Simulation summary

kesterite-type Cu2ZnGeTe4, uniaxial strain ε = +1% along [001] | HSE12 | calculated minimum direct energy gap: 0.985 eV
SrMgS2O8 in R-3, no. 148 | PBEsol | calculated minimum direct energy gap: 6.163 eV
Cs2SrCd2S4 in C2/m, no. 12, cell parameters taken from Cs2SrZn2S4 | HSE06 | calculated minimum direct energy gap: 3.057 eV
CdTl2Cl2 in I4/mmm, no. 139 | LDA | calculated minimum direct energy gap: 1.990 eV
Ba2InO3F in P4/nmm, no. 129 | HSE06 | calculated minimum direct energy gap: 4.464 eV
K2PtSe2 in Immm, no. 71 | PBEsol | calculated minimum direct energy gap: 1.526 eV
C6H10Cl4N4Pt in P-1, no. 2, P = 3 GPa | HSE06+D3 | calculated minimum direct energy gap: 4.033 eV
ZnGeO3 in C2/m, no. 12 | HSE06 | calculated minimum direct energy gap: 3.505 eV
Rb2CaMgSb2 in P-4m2, no. 115, uniaxial strain ε = -1% along [001] | PBEsol | calculated minimum direct energy gap: 1.288 eV
Li3AsSe3S in Cm | HSE06 | calculated minimum direct energy gap: 2.557 eV
RbLi2BiBr3Cl3 in P1, no. 1, (100) biaxial strain, ε = +0.5% | GW (G₀W₀@r2SCAN) | calculated minimum direct energy gap: 5.793 eV
ZrSn3Se8 in P-3m1, +3.38% shear strain between [11-20] and [0001] | PBEsol0 | calculated minimum direct energy gap: 1.588 eV
ordered MgGa1.5Al0.5O4 in R3m, no. 160, (0001) biaxial strain, ε = -1.5% | HSE06 | calculated minimum direct energy gap: 5.124 eV
AlBNP in P3m1 | LDA | calculated minimum direct energy gap: 1.373 eV
CaB6 in Pm-3m | HSE06 | calculated minimum direct energy gap: 0.407 eV | G_VRH: 91.56 GPa | E_Hill: 229.7 GPa | elastic modulus C11: 456.6 GPa | elastic modulus C12: 5.51 GPa | elastic modulus C44: 44.84 GPa; vs experiment: band gap = 1.15 eV (cubic hexaboride, single crystal, ARPES combined with RIXS and x-ray absorption), Young's modulus = 451.11 GPa (293 K)
BeZn2S2Te in P3m1, no. 156 | HSE06 | calculated minimum direct energy gap: 1.462 eV
ordered Ga0.5Al1.5NAs in Cm, no. 8 | HSE06 (remark: doubtful) | calculated minimum direct energy gap: 0.631 eV
kesterite Cu2ZnSiS4, cell parameters taken from Cu2ZnGeS4 | HSE12s | calculated minimum direct energy gap: 3.153 eV | directionally averaged hole effective mass (harmonic mean): 1.326 mₑ | G_VRH: 35.13 GPa | E_Hill: 89.39 GPa | elastic modulus C11: 94.49 GPa | elastic modulus C12: 46.73 GPa; vs experiment: unstrained Cu2ZnSiS4 (wurtz-stannite, Pmn21): smallest direct gap = 3.39 eV (single crystal, E perpendicular to c, extrapolated to 0 K, piezoreflectance)
Na3PSe4 in Pmn2_1, no. 31 | GW (G₀W₀@r2SCAN) | calculated minimum direct energy gap: 3.846 eV
CdB2O4 in I4/m, no. 87 | r2SCAN0 | calculated minimum direct energy gap: 6.257 eV
Cu3AgGe2S4Se2 in P1 | HSE06 | calculated minimum direct energy gap: 1.296 eV
ZnP2 in Pna2_1, no. 33, P = 5 GPa | M05-2X | calculated minimum direct energy gap: 4.570 eV; vs experiment: ZnP2 (P41212) at ambient pressure: smallest direct gap = 2.46 eV (optical spectra)
C3FBrTe3 in P2_1/c, no. 14, P = 4 GPa | LDA | calculated minimum direct energy gap: 1.051 eV
C4H12I4N2 in P-1, at 4 GPa | r2SCAN | calculated minimum direct energy gap: 1.907 eV
wolframite-type MgMoO4(001) surface, 4.9 Å thick film | HSE06 | calculated minimum direct energy gap: 5.406 eV; vs experiment: bulk MgMoO4 (C2/m): band gap = 4.97 eV (single crystal, optical absorption edge)
CsRbLi2HfSe4 in P2, no. 3 | PBEsol | calculated minimum direct energy gap: 2.674 eV
In5AlP6 in P3m1, no. 156, cell parameters taken from In5AlAs6 | HISS | calculated minimum direct energy gap: 1.558 eV
C14H8S2 in P2_1/c, no. 14 | mBEEF | calculated minimum direct energy gap: 2.856 eV; vs experiment: optical gap = 3.25 eV (powder, absorption edge in diffuse reflectance)
RbLaS2 in R-3m, no. 166 | LDA | calculated minimum direct energy gap: 2.449 eV
TiSn3SSe7 in P3m1, no. 156 | HSE06+D3(BJ) | calculated minimum direct energy gap: 0.978 eV
Pb3HgS2Se2 in R3m | r2SCAN+rVV10 | calculated minimum direct energy gap: 0.991 eV
HfO2 in Pa-3, no. 205, cell parameters taken from PtO2 | M06-SX | calculated minimum direct energy gap: 7.189 eV | median ħω of optical transitions: 12.48 eV; vs experiment: unstrained HfO2 (phase not stated): smallest direct gap = 5.9 eV